We ran HSE06@PBE on Al1 Ga2 N3 (#156) and found that its theoretical direct band gap is 3.624 eV. Experimentally, Al1 Ga2 N3 (alloy, P63mc) has a band gap of 4.09 eV (film, photoluminescence peak).
We ran DFT-HSE06 on HfSnSe4 (P-3m1) (on the lattice of HfSnS4) and found that its theoretical direct band gap is 1.389 eV.
We ran DFT-PBEsol on NaCl-type NaBr (-2% uniaxial strain along [001]) and found that its theoretical direct band gap is 4.111 eV. As measured, unstrained NaBr (Fm-3m) has a band gap of 7.7 eV (single crystal).
We ran HSE06@PBE on zinc-blende AlP (+1% uniaxial strain along [111]) and found that its theoretical direct band gap is 4.056 eV. When unstrained AlP (F-43m) is measured, the smallest direct gap is 3.56 eV (300 K).
When La1 O3 Y1 (#156) is calculated with GW (G0W0 from PBE), the theoretical direct band gap is 6.083 eV.
When half-Heusler ScNiSb is calculated with DFT-PBE, the theoretical direct band gap is 1.210 eV.
We ran DFT-r2SCAN on PbFCl-type BaFCl and found that its theoretical direct band gap is 5.910 eV.
We ran DFT-HSE06 on naquite (FeSi) (remark: doubtful: the step to a band edge, which was taken from another method's bands, may not hold here) and found that its theoretical direct band gap is 1.419 eV. In experiments on it, the smallest direct gap is 0.08 eV (single crystal, 4.2 K, infrared reflectivity and THz spectroscopy).
We ran DFT-HSE06 on Mg3ZnO4 (P4/mmm) (-2.4% biaxial strain in the (001) plane, other dimensions held) and found that its theoretical direct band gap is 5.730 eV.
We ran HSE06@PBE on orthorhombic ZnGeN2 (+3% biaxial strain in the (001) plane) and found that its theoretical direct band gap is 2.816 eV. Measurements on unstrained ZnGeN2 (Pna21) find a band gap of 3.2 eV (powder, diffuse reflectance at room temperature).
We ran PW91 on a two-dimensional crystal of Cd1 F4 Zn1 (+3.6% uniaxial strain along a shortest lattice vector, other dimensions held) and found that its theoretical direct band gap is 4.056 eV.
When Al1 B1 N2 (#115) (+1.5% shear strain between [001] and [100]) is calculated with DFT-PBEsol, the theoretical direct band gap is 2.981 eV.